Calculated properties

tetragonal barium gold germanide BaAuGe3 (I4mm) | r2SCAN | volume: 23 Å^3/atom
rock-salt MgS (Fm-3m) | PBEsol | lattice parameter a: 5.181 Å | crystallographic density Dx: 2.692 g/cm3 | average nearest-neighbor distance: 2.590 Å | smallest first-neighbour distance of magnesium: 2.590 Å | distance from Mg to its farthest first-shell neighbor: 2.590 Å; vs experiment: a = 5.2 Å (298 K, X-ray powder diffraction), density 2.68 g/cm³ (cubic, 298 K)
hexagonal lanthanum aluminum germanide LaAlGe (P-6m2) | r2SCAN | net spin moment: 0.0 μB/atom
orthorhombic cesium nickel oxide Cs3NiO6 (Imma) | a learned potential, which relaxed it where DFT didn't | average atomic volume at the MLIP-relaxed geometry: 22.69 Å^3/atom | ML-potential formation energy at its own relaxed geometry: -1.011 eV atom⁻¹ | MLIP E_hull (MLIP-relaxed structure): 107 meV atom⁻¹
rhombohedral BaSrTaSbO6 (R3) | r²SCAN+rVV10 | theoretical VBM–CBM gap: 3.0 eV
tetragonal bismuth iron oxide BiFeO3 (P4mm), +1.6% biaxial strain in (001), no Poisson relaxation | LDA+U | directional harmonic mean hole mass ⟨1/mh*⟩⁻¹: 2.337 mₑ | maximum atom-resolved spin moment: 3.994 μ_B; vs experiment: unstrained BiFeO3 (perovskite, R3c): ordered moment 3.7 μB (for Fe, neutron diffraction)
cubic SrGe2S5 (Fd-3m) | r²SCAN+rVV10 | volume: 25 Å^3/atom
tetragonal Zr-Zn-Ga compound ZrZnGa2 (P4_2/mmc) | r2SCAN | E_f: -0.5 eV atom⁻¹
orthorhombic tin selenide SnSe (Cmcm) | HSEsol | net spin moment: 0.0 μB/atom
Cs2BiBr6 (Fm-3m) | r²SCAN+rVV10 | E_f: -1.3 eV atom⁻¹
rhombohedral Ba2AsI (R-3m) | AMSET (r²SCAN's bands fitted to HSE06's, with spin-orbit coupling) | AMSET electron drift mobility at room temperature: 24 cm²/Vs | peak n-type thermoelectric power factor S²σ at room temperature from AMSET: 22.0 μW/(cm K²) | Seebeck coefficient calculated with AMSET at room temperature and an electron concentration of 10¹⁹ cm⁻³: -303 μV K⁻¹ | electrical conductivity σ calculated with AMSET for 10¹⁹ cm⁻³ electron doping at room temperature: 98 S/cm | peak n-type ZT at room temperature with an assumed lattice thermal conductivity: 0.43 | second-best-axis μn at room temperature computed with AMSET: 24 cm²/Vs
Pt2ZrIn (P63/mmc) | r2SCAN | current spin polarization (I_maj − I_min)/(I_maj + I_min): 0.0 % | minimum directional plasma frequency: 3.82 eV | intraband plasma frequency maximised over crystal directions: 4.74 eV | ρλ: 13.8 10⁻¹⁶ Ω m² | (ρλ)_min (best transport axis): 12.7 10⁻¹⁶ Ω m² | resistivity scaling figure of merit ρ0 × λ (worst axis): 16.7 10⁻¹⁶ Ω m²
CoO2 (Pa-3) | r²SCAN+U | net spin moment: 0.3 μB/atom
orthorhombic lithium manganese rhodium oxide LiMnRhO4 (Imma), transition: Néel | r²SCAN fit to orders | Weiss temperature θ from a fit to spin-configuration energies: -5 K; vs experiment: LiMnRhO4 (spinel, Fd-3m): Curie-Weiss temperature -20 K
tetragonal silver mercury tin telluride Ag2HgSnTe4 (I-42m) | r²SCAN+rVV10 | volume: 29 Å^3/atom
TiHfC2 (I41/amd) | r2SCAN | lowest q = 0 optical phonon frequency ν_opt (minus sign if imaginary): 172.0 cm⁻¹